When a random alloy of IrAs1.5Sb1.5 (Im-3) is calculated with HSE06, the computed VBM–CBM gap is 0.46 eV.

We ran HSE06 on MgGaF5 (P2_12_12_1, No. 19) and found that its computed VBM–CBM gap is 8.12 eV.

We ran HSE06 on Rb2LiUSe4 (P2/m) and found that its computed VBM–CBM gap is 1.80 eV.

We ran HSE06 on Sn3Te2Se (Immm, No. 71) and found that its computed VBM–CBM gap is 0.00 eV.

We ran r²SCAN on Mg4P6N12Te (P6_3mc, No. 186) and found that its computed VBM–CBM gap is 4.35 eV.

We ran r²SCAN+D4 on beryllonite (sodium beryllium phosphate) and found that its computed VBM–CBM gap is 6.62 eV.

We ran HSE12s on AsSb (P6_3/mmc, No. 194) and found that its computed VBM–CBM gap is 0.00 eV. Experiment gives AsSb (R3m) a band gap of 0 eV (metallic, no gap).

When CsI2 (C2/m, No. 12) (strained +6.75% in shear between [010] and [100]) is calculated with HSEsol, the computed VBM–CBM gap is 2.46 eV.

When Ga2SiTe (I-42d) is calculated with TPSSh, the computed VBM–CBM gap is 1.38 eV.

We ran PBEsol on tetragonal LaVO4 (I41/amd) (-2% uniaxial strain along [100]) and found that its computed VBM–CBM gap is 2.96 eV. As measured, LaVO4 (P21/c) has an optical gap of 3.4 eV (roughly, from a Tauc plot that assumes an indirect gap, at room temperature, by diffuse reflectance, on a polycrystal).

When the (110) surface of IrBi2 (C2/m) (7.8 Å film) is calculated with HISS, the computed VBM–CBM gap is 0.00 eV. Experimentally, bulk IrBi2 (monoclinic, P21/c) has a band gap of 0 eV (a metal, no gap).

We ran r²SCAN on Ta7W (R-3m, No. 166) and found that its computed VBM–CBM gap is 0.00 eV.

We ran HSE06 on C6H16Cl2P2Sn (P-1, No. 2) and found that its computed VBM–CBM gap is 4.27 eV.

We ran PBEsol+D3 on the (110) SrAuP surface (P2_13, No. 198) (9.3 Å thick) and found that its computed VBM–CBM gap is 0.65 eV.

We ran HSE06 on InAlS3 (R32) and found that its computed VBM–CBM gap is 2.48 eV.

When C15H14N2 (Fdd2, No. 43) is calculated with HSE06, the computed VBM–CBM gap is 2.94 eV.

We ran HSEsol on In4Al2SbAs5 (P3m1, No. 156) (remark: doubtful: the run may have ended in a false, metastable or unconverged electronic or spin state) and found that its computed VBM–CBM gap is 0.18 eV.

When Ag2MnGeS4 (I-4) is calculated with r²SCAN, the computed VBM–CBM gap is 1.56 eV.

When Fe2In2O7 (Fd-3m) is calculated with HSE06, the computed VBM–CBM gap is 0.00 eV.

When the (10-10) Ca2H3Br surface (P-3m1, No. 164) (10.0 Å thick) is calculated with HSE06, the computed VBM–CBM gap is 2.64 eV.

When Pt5Au (P4/mmm, No. 123) (+2.4% biaxial strain parallel to (001), zero out-of-plane strain) is calculated with HSE06, the computed VBM–CBM gap is 0.00 eV.

We ran HSE06 on K3NaSn3Se8 (P4/nbm) and found that its computed VBM–CBM gap is 2.40 eV. Measurements on K3NaSn3Se8 (tetragonal) find a band gap of 2.2 eV.

We ran HSE06 on a random substitutional alloy of Lu0.75Y0.25VO3 (Pnma, No. 62) and found that its computed VBM–CBM gap is 2.45 eV.

We ran PBEsol on HfAl5 (Cmmm, No. 65) (+1% strain applied along the [001] axis) and found that its computed VBM–CBM gap is 0.00 eV.

When Ca4Zr3O10 (I4/mmm, No. 139) is calculated with HSE06, the computed VBM–CBM gap is 4.72 eV.

We ran r²SCAN on the (010) surface of barium monosilicide (BaSi) (Pnma, No. 62) (4.1 Å thick) and found that its computed VBM–CBM gap is 0.00 eV.

We ran r²SCAN+U on AlV2O4 (C2/m) and found that its computed VBM–CBM gap is 0.00 eV.

When BaAg2SiS4 (I222, No. 23) is calculated with HSE06, the computed VBM–CBM gap is 1.96 eV. Experimentally, BaAg2SiS4 (I-42m) has a band gap of 2.32 eV (powder, diffuse reflectance).

When Rb2N3I (P4/mbm) is calculated with HISS, the computed VBM–CBM gap is 5.53 eV.

We ran HSE06 on Fe10OF19 (Amm2, No. 38) and found that its computed VBM–CBM gap is 1.27 eV.

We ran HSE06 on Cd5STe4 (R3m, No. 160) (with the lattice vectors of Hg5STe4) and found that its computed VBM–CBM gap is 1.09 eV.

When Rb2NbO3 (C2/m, No. 12) is calculated with HSE06, the computed VBM–CBM gap is 1.81 eV.